Simulation summary

According to an estimate of Ce³⁺'s light (r²SCAN+U ΔSCF and a learned potential's force constants, scaled to measurement), Sr6YAl(BO3)6 (space group R-3, no. 148) has an estimated Ce³⁺ 5d→4f emission energy of 3.40 eV.

At the an estimate of Ce³⁺'s light (PBEsol ΔSCF and a learned potential's force constants, scaled to measurement) level, Cs2CaF4 (space group I4/mmm, no. 139) shows an estimated Ce³⁺ 5d→4f emission energy of 3.80 eV.

At the an estimate of Ce³⁺'s light (r²SCAN+U ΔSCF and a learned potential's force constants, scaled to measurement) level, GdAlO3 (space group Pnma) (remark: in a strongly distorted host) shows an estimated Ce³⁺ 5d→4f emission energy of 3.07 eV.

At the an estimate of Ce³⁺'s light (r²SCAN+U ΔSCF and a learned potential's force constants, scaled to measurement) level, orthorhombic LaScO3 (space group Pnma) shows an estimated Ce³⁺ 5d→4f emission energy of 3.37 eV.